Calculated properties

crystal	symmetry	system	method	result	experiment
CoNi2Si6	P-3m1	-1.5% biaxial strain in the (0001) plane	revPBE	volume 13.1 Å³ per atom	-
Y2Pt2AuPb2	P-4m2, no. 115	-	r2SCAN meta-GGA	net magnetic moment 0.00 μB per atom	-
rock salt SrTe	Fm-3m, no. 225	-1% strain applied along the [001] axis	DFT (PBE)	calculated band gap 1.67 eV	unstrained SrTe (Fm-3m): smallest direct gap = 3.6 eV (optical spectroscopy)
Rb2Cd3SnAs4	Cm	-	r2SCAN+rVV10	plasmonic quality −ε1/ε2 at 633 nm 0.00; reflectance at 633 nm 30 %; transmittance of daylight through a film 10 nm thick 55 %; contrast of the reflectance between polarisations at 633 nm 4 points	-
LiZnAl2	P4/mmm, no. 123	-	anisotropic Eliashberg theory in PBEsol	superconducting temperature by anisotropic Eliashberg theory 0.3 K	-
AgSrF4	I4/mcm	-	r2SCAN meta-GGA	density 4.89 g/cm³; energy above competing phases -10 meV/atom; cohesive energy 4.16 eV/atom	-
wurtzite ZnO	-	-1% isotropic strain within the (0001) plane	DFT (PBEsol)	volume 11.7 Å³ per atom	unstrained ZnO (P63mc): volume = 11.90 Å³/atom (293 K, diffraction)
Ca4AlAsS4	P3m1, no. 156	-	r2SCAN meta-GGA	density 2.79 g/cm³; energy above competing phases 58 meV/atom; cohesive energy 4.70 eV/atom	-